According to r2SCAN, IrRh2Y3 [P4/mmm] has a nearest-neighbour bond length d(Y–Ir) of 2.95 angstrom and a nearest-neighbour bond length d(Y–Rh) of 2.95 angstrom.

At the SCAN+rVV10 level, CCo3CuLa [P6/mmm] shows an electronic density of states near the Fermi level (within about 0.4 eV) of 0.663 states/eV per atom.

According to r2SCAN-L, rock salt InTe (+1.2% uniaxial strain along [111]) has a cell volume per atom of 30.8 Å3/atom. Measurements on unstrained InTe (Fm-3m) find a volume of 29.22 Å³/atom (diffraction).

At the r2SCAN level, Al3Sc4Zn [R-3m] shows a Sc 3d PDOS at EF (states/eV/Sc atom) of 0.67, a Zn 3d PDOS at EF (states/eV/Zn atom) of 0.014 and an Al 3p PDOS at EF (states/eV/Al atom) of 0.14.

According to PBEsol + SOC, A15 HgZr3 has a Tc (μ* = 0.10) of 0.00 K and a Tc (μ* = 0.16) of 0.00 K.

According to r2SCAN+U, F6SrW [P-1] has a me* at 4° from c of 34 m_e.

According to r2SCAN, CaO8Rb2Se2 [R-3m] has a cell volume per atom of 15.6 Å3/atom.

At the r2SCAN with HSE06 band edges level, molybdenum on the zinc site (Mo_Zn) in Mo2O9Zn3 [P21/m] (site 2e at 0.35 0.25 0.2, in the growth that favours it most) shows a formation energy in the +3 charge state with the Fermi level at the valence band maximum of -4.05 eV, a formation energy in the +2 charge state with the Fermi level at the valence band maximum of -2.82 eV, a formation energy in the +1 charge state with the Fermi level at the valence band maximum of -0.46 eV and a formation energy in the 0 charge state with the Fermi level at the valence band maximum of 3.27 eV.